{"formula": "orthorhombic Cu4 Ni3 Sc2", "sg": "Fmmm, No. 69", "xc": "r2SCAN", "average volume per atom [A^3/atom]": 13}
{"formula": "IrRhCo2Al4", "sg": "P4/mmm", "xc": "BEEF-vdW", "magnetic moment per atom [μB/atom]": 0.1}
{"formula": "monoclinic Ge1 Pt1 Se3", "sg": "C2/m, No. 12", "xc": "r²SCAN+rVV10 and r²SCAN", "conduction-band Fröhlich electron–phonon coupling constant": 0.161, "conduction-band polaron binding energy [meV]": 4.2, "electron polaron effective mass [m_0]": 0.38, "Fröhlich electron-phonon coupling parameter for holes": 0.242, "polaronic binding energy of a hole [meV]": 6.4, "polaronic hole mass [m_0]": 0.90}
{"formula": "pseudowollastonite-type SrGeO3", "sg": "C2/c", "xc": "HSE06", "calculated minimum direct band gap [eV]": 5.34, "observed": "SrGeO3 (cubic perovskite, Pm-3m): smallest direct gap = 3.5 eV"}